## Y5Ga2Sn in Fmmm, neutral vacancy on the Sn sublattice, 32-atom cell
r²SCAN results
DOS near E_F (about ±0.4 eV): 0.965 states/eV per atom

## SrMg2ZnF8 in Cmmm
HSE results
theoretical bandgap: 7.98 eV

## W5Mo in Cmmm
r2SCAN+rVV10 results
G: 159 GPa
Young's modulus E: 409 GPa

## Mg2HfV in P4/m
r²SCAN results
D_calc: 5.74 g cm⁻³
energy relative to competing phases: 107 meV per atom
energy of cohesion: 3.51 eV atom⁻¹
total DOS at the Fermi energy: 0.50 per eV per atom

## BaIn2Sn2Sb2 in R-3m
HSE06 with spin-orbit coupling results
energy gap E_g from HSE06 with spin-orbit interaction: 0.15 eV
E_inv (HSE06, negative for inverted bands): -0.34 eV

## InScN2 in P-3m1, P-3m1 order with 25% unlike pairs
AM05 results
remark: doubtful: it includes the strain energy of another functional's geometry
ΔH_f: -0.83 eV atom⁻¹

## KVHSe2O7 in P21/m
r2SCAN+U results
V_zz(K): 1.07 ×10²¹ V/m²
EFG asymmetry parameter η at the K site: 0.39
K NQCC (absolute value): 1.56 MHz
position of the highest-frequency peak in the potassium NQR spectrum: 0.801 MHz
V_zz(V): 7.90 ×10²¹ V/m²
EFG asymmetry parameter η at the V site: 0.01

## Zr2NiRuBi2 in I-42d
r²SCAN results
remark: signs depend on the cell's orientation
second-harmonic generation coefficient d14: 165 pm/V

## MnCu8 in I4/mmm
r²SCAN results
fractional change in magnetic moment per fractional change in volume: 0.30
bulk modulus −V(∂P/∂V): 150 GPa

## Ba4Bi2O in I4mm, CB electrons
r2SCAN + SOC results
remark: The undoped crystal's own electrons and holes change the coefficient by 10 μV/K or more up to 10¹⁸ per cm³ at 600 K and up to 10¹⁹ at 900 K, and the second set's often at heavier doping and lower temperature too. Those values hang on the gap, and on giving electrons and holes the same relaxation time. r2SCAN usually makes a gap too narrow. HSE06 gives these bands a gap of 0.49 eV
(S²σ/τ)_max at T = 300 K: 4.6 ×10¹⁰ W/(m K² s)
(S²σ/τ)_max at T = 900 K: 27 ×10¹⁰ W/(m K² s)

## BiNiON in P4/nmm
r²SCAN results
remark: elastically unstable
single-crystal elastic constant C11: 168 GPa
single-crystal elastic constant C12: 83.6 GPa
single-crystal elastic constant C13: 51.6 GPa
single-crystal elastic constant C33: 161 GPa
single-crystal elastic constant C44: -18.3 GPa
single-crystal elastic constant C66: 61.6 GPa

## Na2GaCrO4 in P2/m
r2SCAN+U results
2p orbital population per O atom (occupied states): 5.1
mean energy of the filled oxygen 2p states measured from the valence band edge: -2.87 eV

## lithium perrhenate(01-1) slab in P-1, O-terminated, with 2 O beneath
r²SCAN results
specific surface energy: 0.14 J m⁻²

## europium aluminum borate(001) slab in C2, O-terminated, with O and B beneath, from the bulk band edges
HSE results
surface ionisation energy: 8.06 eV

## Ca5AgAl2 in I4/mcm
r²SCAN results
Im ε_inter at ħω = 3 eV: 2.0
Im ε_inter at ħω = 5 eV: 4.1

## Cu3Au2Al2 in C2/m
r²SCAN results
CIE 1976 lightness: 83
redness (a*): 0.00
yellowness (b*): 3
chroma (C*_ab): 3

## antimony(III) fluoride in Ama2
GGA-PBEsol results
theoretical bandgap: 4.41 eV
observed: optical gap 4.3 eV (UV-vis-NIR absorption edge)

## Ti4N in Cmmm
MS-PBEl results
mean atomic volume: 14.7 Å³ per atom

## Cs2LiGaF6 in P-3m1
r²SCAN results
2p orbital population per F atom (occupied states): 5.7
mean energy of the filled fluorine 2p states measured from the valence band edge: -0.96 eV

## Ag2ZnSiTe4 in I-4, vacancy on the Te sublattice
r2SCAN+rVV10 with HSE06 band edges results
remark: further charges may be stable
ZPL (h⁺ capture at q = -1): 0.98 eV
Franck-Condon shift d_FC for capture of a hole by a center of charge -1: 0.46 eV
emission peak energy for radiative hole capture in charge state -1: 0.53 eV
300 K emission peak width (FWHM) for capture of a VBM hole by the -1 charge state: 0.36 eV

## CsBe2SbBr8 in R-3
r2SCAN shifted to the HSE06 gap + SOC results
refractive index extrapolated to infinite wavelength: 2.09
ε_∞: 4.35
refractive index at 589 nm: 2.21
double refraction at long wavelengths: 0.021
birefringence (λ = 589 nm): 0.030
Abbe number (ν_d): 10

## HoCr2Si2 in I4/mmm
r²SCAN results
G: 70.5 GPa
Young's modulus E: 172 GPa
Poisson's ratio σ: 0.22
D_calc: 6.46 g cm⁻³
bulk modulus −V(∂P/∂V): 103 GPa
universal anisotropy index A^U: 0.51

## LiReO2F4 in P-421m
HSE results
theoretical E_g (direct): 5.01 eV
theoretical electronic band gap E_g with SOC included: 4.88 eV
theoretical SOC-corrected minimum direct gap: 4.89 eV

## FeCo2Pd3 in P-3m1
r²SCAN results
bulk modulus K: 184 GPa

## NiRhIr in Imm2
r²SCAN results
CIE 1976 lightness: 90
redness (a*): 0.00
yellowness (b*): 3
chroma (C*_ab): 3

## Mg4Te3Se in R3m
r2SCAN+rVV10 results
V_zz(Se): -5.29 ×10²¹ V/m²
EFG asymmetry parameter η at the Se site: 0.00

## vanadium(III) oxide chloride in Pmmn
r2SCAN+rVV10 results
sliding energy barrier: 4.26 meV/Å²

## half-Heusler ZrCoSb in F-43m, temperature: 300
Boltzmann equation in r2SCAN results
avg. lattice thermal conductivity (LTC) at 300 K with the r2SCAN meta-GGA: 26.3 W/(m·K)
κ_lat along the lowest-conductivity axis (T = 300 K, BTE, r²SCAN): 26.31 W/(m·K)
max/min LTC anisotropy at 300 K (DFT-r2SCAN + BTE): 1.00
r2SCAN Boltzmann-equation mean phonon linewidth relative to frequency at 300 K: 0.43 %
wave-like tunneling fraction of the lattice thermal conductivity at 300 K from the Boltzmann transport equation with r2SCAN: 0.48 %
observed: thermal conductivity 19 W/(m K) (polycrystal, 295 K)

## MgAu5Zn4 in P4/mmm
r²SCAN results
CIE 1976 lightness: 89
redness (a*): 1
yellowness (b*): 0.00
chroma (C*_ab): 1

## VMnRu4Si2 in R-3m
r²SCAN results
unscreened free-carrier plasma energy ħω_p: 2.86 eV
smallest principal Drude plasma energy ħω_p: 2.50 eV
lowest plasmon frequency: 21.00 eV
solar absorptance of an opaque sample: 47 %
daylight transmission at 10 nm thickness: 12 %
spectral width of the hyperbolic regime: 0.00 eV

## C18H12F4I2N2 in P-1
r2SCAN+rVV10 results
theoretical E_g (direct): 3.48 eV
theoretical electronic band gap E_g with SOC included: 3.39 eV

## Sr3Al2O6 in I4/mmm, (101) surface, ending in AlO over O
r²SCAN results
mean in-plane tensile surface stress: 2.6 N/m